Simulation summary

Mg3Au2Zn2P4 [P-3m1, no. 164]
functional: r²SCAN
interband ε2 (3 eV): 15
interband ε2 (5 eV): 12

Ta(110) on a HfO2(100) (polar orthorhombic hafnia type) substrate
functional: r²SCAN+rVV10 with HSE06 band edges
electron barrier: 1.75 eV

GeAs4Te7 [P-3m1, no. 164]
functional: r²SCAN+D4
shear modulus: 25 GPa
Young's modulus: 60 GPa

Sn2OIF [P21/c]
functional: r²SCAN
net magnetic moment: 0.00 μB/atom

WRu3 [P63/mmc, no. 194]
functional: r²SCAN
mean on site force constant (W): 168 N/m
mean on site force constant (Ru): 218 N/m

LaPdBi [F-43m, no. 216]
functional: HSE06
calculated band gap: 0.48 eV
measured: band gap = 0.05 eV (polycrystal, thermal activation of resistivity above room temperature)

HfTi6Bi [Amm2, no. 38]
functional: r²SCAN
states at Fermi level with spin-orbit coupling: 1.03 per eV per atom

TaNb2P3 [I41md, no. 109]
functional: r²SCAN
lattice constant a: 3.332 Å
lattice constant c: 34.36 Å
density: 8.003 g/cm³
mean distance to the nearest neighbour: 2.536 Å

Ca2Bi [I4/mmm, no. 139], negative charge carriers (e⁻)
functional: r²SCAN with spin–orbit coupling
remark: The undoped crystal's own electrons and holes change the coefficient by 10 μV/K or more up to 10¹⁹ per cm³ at 300 K, up to 10²⁰ at 600 K and up to 10²⁰ at 900 K, and the second set's often at heavier doping and lower temperature too. Those values hang on the gap, and on giving electrons and holes the same relaxation time. r2SCAN usually makes a gap too narrow. HSE06 gives these bands a gap of 0.44 eV
highest power factor over relaxation time (with a coefficient of at least 100 microvolt per K, 900 K): 17 ×10¹⁰ W/(m K² s)

Cs2Si2Te2Se3 [P213, no. 198]
functional: r²SCAN+rVV10
formation energy: -0.81 eV/atom

NpB2O6 [C2, no. 5]
functional: r²SCAN+rVV10
shear modulus: 32.7 GPa
Young's modulus: 81.8 GPa
Poisson ratio: 0.25
density: 5.26 g/cm³
hydrostatic bulk modulus: 31.4 GPa
universal anisotropy index: 16

Ag2NiInF7 weberite
functional: r²SCAN+U and HSE06
strongest infrared line: 483 cm-1
strongest infrared line's intensity: 355 km/mol
total infrared intensity: 2137 km/mol
highest polar longitudinal frequency: 546 cm-1

AuSe3 [Pnma, no. 62]
functional: r²SCAN+rVV10
states at Fermi level with spin-orbit coupling: 0.43 per eV per atom

GaSeI [Pca21, no. 29]
functional: r²SCAN+rVV10
mean Bader basin volume (Ga): 14.7 Å³
mean Bader basin volume (Se): 32.2 Å³
mean Bader basin volume (I): 48.8 Å³

bilayer HgI2
functional: r²SCAN+rVV10
remark: this method failed a lab check: normal stiffness
normal stiffness: 27.8 GPa/nm

orthorhombic Rb2PtS2(011)/trigonal La2O3(0001)
functional: r²SCAN+rVV10 with HSE06 band edges
valence offset (film less substrate): 2.11 eV
conduction offset (film less substrate): -0.759 eV